Computed values

Compound	Space group	Theory	Remark	Result	experimental value
Fe5Al3	Im-3m	r2SCAN meta-GGA	-	maximum local magnetic moment 2.77 μB; magnetic polarization J 1.41 T; magnitude of the spin polarization at the Fermi level 50 %; energetic preference for ferromagnetism over the lowest-lying alternative ordering 23 meV per magnetic atom	-
C14 Ti2Ni3Si	-	r2SCAN meta-GGA	-	maximum local magnetic moment 0.57 μB; magnetic polarization J 0.26 T; magnitude of the spin polarization at the Fermi level 42 %; energetic preference for ferromagnetism over the lowest-lying alternative ordering 5 meV per magnetic atom	-
PbFeO(BO3)	Pnma	r2SCAN+rVV10	-	maximum local magnetic moment 3.81 μB; magnetic polarization J 0.00 T; energetic preference for ferromagnetism over the lowest-lying alternative ordering -78 meV per magnetic atom	-
ZnFeF5	P-1	r2SCAN+U	-	maximum local magnetic moment 4.08 μB; magnetic polarization J 0.00 T; energetic preference for ferromagnetism over the lowest-lying alternative ordering -36.3 meV per magnetic atom	-
Ti5Te8	C2/m	r2SCAN meta-GGA	-	maximum local magnetic moment 0.70 μB; magnetic polarization J 0.00 T; magnitude of the spin polarization at the Fermi level 0.00 %; energetic preference for ferromagnetism over the lowest-lying alternative ordering -6 meV per magnetic atom	-
Mg5Mo6O15	I-4m2	r2SCAN meta-GGA	the magnetic order is undecided	maximum local magnetic moment 0.31 μB; magnetic polarization J 0.08 T; energetic preference for ferromagnetism over the lowest-lying alternative ordering -3 meV per magnetic atom	-
MnIr8	I4/mmm	r2SCAN meta-GGA	-	maximum local magnetic moment 3.32 μB; magnetic polarization J 0.11 T; magnitude of the spin polarization at the Fermi level 5 %; energetic preference for ferromagnetism over the lowest-lying alternative ordering 187 meV per magnetic atom	-
PtTi2Te4	C2/m	r2SCAN+rVV10	the magnetic order is undecided	maximum local magnetic moment 0.31 μB; magnetic polarization J 0.01 T; magnitude of the spin polarization at the Fermi level 53 %; energetic preference for ferromagnetism over the lowest-lying alternative ordering 0.0 meV per magnetic atom	-
Rb2FeAl3	P4/nmm	r2SCAN meta-GGA	-	maximum local magnetic moment 1.64 μB; magnetic polarization J 0.00 T; magnitude of the spin polarization at the Fermi level 0.00 %; energetic preference for ferromagnetism over the lowest-lying alternative ordering -32 meV per magnetic atom	-
NpPu6O12	R-3	r2SCAN meta-GGA	-	maximum local magnetic moment 4.10 μB; magnetic polarization J 1.26 T; magnitude of the spin polarization at the Fermi level 100 %; energetic preference for ferromagnetism over the lowest-lying alternative ordering 10 meV per magnetic atom	-
Fe2Co3	I4/mmm	r2SCAN meta-GGA	-	maximum local magnetic moment 3.03 μB; magnetic polarization J 2.34 T; magnitude of the spin polarization at the Fermi level 38 %; energetic preference for ferromagnetism over the lowest-lying alternative ordering 137 meV per magnetic atom	-
orthorhombic perovskite SrTcO3	Pnma	r2SCAN meta-GGA	-	maximum local magnetic moment 1.49 μB; magnetic polarization J 0.00 T; energetic preference for ferromagnetism over the lowest-lying alternative ordering -349 meV per magnetic atom	ordered moment = 1.9 μB (perovskite, powder, for Tc, earlier experiment)
Cu2Al2O5	C2/m	r2SCAN meta-GGA	-	maximum local magnetic moment 0.63 μB; magnetic polarization J 0.00 T; energetic preference for ferromagnetism over the lowest-lying alternative ordering -20 meV per magnetic atom	-
UTi	P6/mmm	r2SCAN meta-GGA	-	maximum local magnetic moment 0.38 μB; magnetic polarization J 0.04 T; magnitude of the spin polarization at the Fermi level 13 %	-
CaAgSe2	Fd-3m	r2SCAN meta-GGA	-	maximum local magnetic moment 0.19 μB; magnetic polarization J 0.08 T; magnitude of the spin polarization at the Fermi level 62 %; energetic preference for ferromagnetism over the lowest-lying alternative ordering 10 meV per magnetic atom	-
SrN2	Pa-3	r2SCAN meta-GGA	-	maximum local magnetic moment 0.35 μB; magnetic polarization J 0.00 T; energetic preference for ferromagnetism over the lowest-lying alternative ordering -33.7 meV per magnetic atom	-
CrHf2N4	Pbam	r2SCAN meta-GGA	-	maximum local magnetic moment 1.92 μB; magnetic polarization J 0.31 T; magnitude of the spin polarization at the Fermi level 100 %; energetic preference for ferromagnetism over the lowest-lying alternative ordering 80 meV per magnetic atom	-
infinite-layer SrFeO2	P4/mmm	r2SCAN+U	-	maximum local magnetic moment 3.38 μB; magnetic polarization J 0.00 T; energetic preference for ferromagnetism over the lowest-lying alternative ordering -130 meV per magnetic atom	ordered moment = 3.6 μB (for Fe, 10 K, neutron powder diffraction)
BaNi2F6	P-31m	r2SCAN meta-GGA	the magnetic order is undecided	maximum local magnetic moment 1.72 μB; magnetic polarization J 0.34 T; energetic preference for ferromagnetism over the lowest-lying alternative ordering 0.0 meV per magnetic atom	-
MoO2F	P4/mmm	r2SCAN+rVV10	-	maximum local magnetic moment 0.38 μB; magnetic polarization J 0.00 T; magnitude of the spin polarization at the Fermi level 0.00 %; energetic preference for ferromagnetism over the lowest-lying alternative ordering -21 meV per magnetic atom	-
CoIn	P6/mmm	revTPSS	-	maximum local magnetic moment 1.28 μB; magnetic polarization J 0.00 T; magnitude of the spin polarization at the Fermi level 0.00 %; energetic preference for ferromagnetism over the lowest-lying alternative ordering -10 meV per magnetic atom	-
Bi2IrO7	Pc	r2SCAN+rVV10	the magnetic order is undecided	maximum local magnetic moment 0.79 μB; magnetic polarization J 0.05 T; magnitude of the spin polarization at the Fermi level 17 %	-
ZnCr2O4	Fd-3m	r2SCAN meta-GGA	-	maximum local magnetic moment 2.40 μB; magnetic polarization J 0.00 T; energetic preference for ferromagnetism over the lowest-lying alternative ordering -39 meV per magnetic atom	-
MnSb2Se4	R-3m	r2SCAN+rVV10	-	maximum local magnetic moment 4.39 μB; magnetic polarization J 0.00 T; energetic preference for ferromagnetism over the lowest-lying alternative ordering -2.1 meV per magnetic atom	-